GeN<sub>2</sub>V<sub>3</sub> [P6<sub>3</sub>/mmc, #194], keeping the Ti<sub>3</sub>GeN<sub>2</sub> lattice / PBEsol+DMFT / electronic heat capacity coefficient γ: 27.012 mJ/(mol K²)
CoNi<sub>3</sub>Pt<sub>2</sub>Ru [Imm2, #44] / PBEsol+DMFT / electronic heat capacity coefficient γ: 67.865 mJ/(mol K²)
CoIrLu<sub>2</sub> [P4/mmm, #123], at p = 2.5 GPa / PBEsol+DMFT / electronic heat capacity coefficient γ: 10.112 mJ/(mol K²)
CoHfInNi [F-43m, #216] / PBEsol+DMFT / electronic heat capacity coefficient γ: 16.392 mJ/(mol K²)
C<sub>2</sub>LaRu [Amm2, #38] / PBEsol+DMFT / electronic heat capacity coefficient γ: 4.864 mJ/(mol K²)
Co<sub>2</sub>NiPd [P-6m2, #187] / PBEsol+DMFT / electronic heat capacity coefficient γ: 138.40 mJ/(mol K²)
Al<sub>5</sub>CoIr<sub>4</sub> [P4/mmm, #123], +2.4% biaxial strain parallel to (001) / PBEsol+DMFT / electronic heat capacity coefficient γ: 8.65 mJ/(mol K²)
C<sub>4</sub>NbScTiZr [Imma, #74] / PBEsol+DMFT / electronic heat capacity coefficient γ: 3.024 mJ/(mol K²)
AlNbW<sub>6</sub> [P4/mmm, #123], +2.4% biaxial strain parallel to (001) / PBEsol+DMFT / electronic heat capacity coefficient γ: 15.520 mJ/(mol K²)
VZn<sub>7</sub> [Fm-3m, #225] / PBEsol+DMFT / electronic heat capacity coefficient γ: 15.048 mJ/(mol K²)
GeSi<sub>3</sub>Ti<sub>2</sub> [P4/mmm, #123] / PBEsol+DMFT / electronic heat capacity coefficient γ: 12.324 mJ/(mol K²)
ZrTi2N3 [I4/mmm], -2.25% uniaxial strain along [110], other dimensions held / PBEsol+DMFT / electronic heat capacity coefficient γ: 6.354 mJ/(mol K²)
IrNi<sub>7</sub> [Fm-3m, #225] / PBEsol+DMFT / electronic heat capacity coefficient γ: 89.28 mJ/(mol K²)
SeSn<sub>2</sub>TaTe<sub>7</sub>V [Pm, #6] / PBEsol+DMFT / electronic heat capacity coefficient γ: 15.97 mJ/(mol K²)
InLu<sub>2</sub>Ni<sub>2</sub>, (100) film, ~7 Å thick, outermost Lu replaced by La / PBEsol+DMFT / electronic heat capacity coefficient γ: 6.415 mJ/(mol K²)
CMo<sub>2</sub>Ta [P6<sub>3</sub>/mmc, #194] / PBEsol+DMFT / electronic heat capacity coefficient γ: 7.404 mJ/(mol K²)
AlB2-type B<sub>2</sub>Nb / PBEsol+DMFT / electronic heat capacity coefficient γ: 2.712 mJ/(mol K²) [experiment: Sommerfeld coefficient = 2.331 mJ/(mol K²)]
HfNb<sub>2</sub>Ta<sub>2</sub> [P-1, #2] / PBEsol+DMFT / electronic heat capacity coefficient γ: 20.455 mJ/(mol K²)
HfRhZr<sub>2</sub> [P4/mmm, #123] / PBEsol+DMFT / electronic heat capacity coefficient γ: 10.600 mJ/(mol K²)
VSiP [P4/nmm] / PBEsol+DMFT / electronic heat capacity coefficient γ: 1.893 mJ/(mol K²)
NiPd<sub>3</sub>(1 0 0) surface [I4/mmm, #139], film 3.8 angstroms in thickness / PBEsol+DMFT / electronic heat capacity coefficient γ: 44.20 mJ/(mol K²)
Ni6IrPt [P4/mmm], on the lattice of Rh6IrPt / PBEsol+DMFT / electronic heat capacity coefficient γ: 99.44 mJ/(mol K²)
CoGe<sub>2</sub>Ir [Pmc2<sub>1</sub>, #26] / PBEsol+DMFT / electronic heat capacity coefficient γ: 4.156 mJ/(mol K²)
CoTi<sub>2</sub> [I4/mmm, #139] / PBEsol+DMFT / electronic heat capacity coefficient γ: 10.080 mJ/(mol K²) [experiment: CoTi2 (Fd-3m): Sommerfeld coefficient = 5.85 mJ/(mol K²) (by heat capacity, on a single crystal)]
SrNiSe2 [Cmcm] / PBEsol+DMFT / electronic heat capacity coefficient γ: 1.048 mJ/(mol K²)
Au<sub>2</sub>Nb [I4/mmm, #139] / PBEsol+DMFT / electronic heat capacity coefficient γ: 5.013 mJ/(mol K²)
Heusler InPd<sub>2</sub>Zr / PBEsol+DMFT / electronic heat capacity coefficient γ: 6.532 mJ/(mol K²)
P<sub>4</sub>V<sub>3</sub>W [Pm, #6] / PBEsol+DMFT / electronic heat capacity coefficient γ: 10.616 mJ/(mol K²)
GaNb [Cmcm, #63] / PBEsol+DMFT / electronic heat capacity coefficient γ: 1.330 mJ/(mol K²)
L10 AlTi / PBEsol+DMFT / electronic heat capacity coefficient γ: 5.846 mJ/(mol K²)
AlRe<sub>2</sub>V<sub>2</sub>W [Imm2, #44], (1+1) SL / PBEsol+DMFT / electronic heat capacity coefficient γ: 10.002 mJ/(mol K²)
RuTi<sub>3</sub>(1 1 0) surface [Fm-3m, #225], film 8.8 angstroms in thickness / PBEsol+DMFT / electronic heat capacity coefficient γ: 29.564 mJ/(mol K²)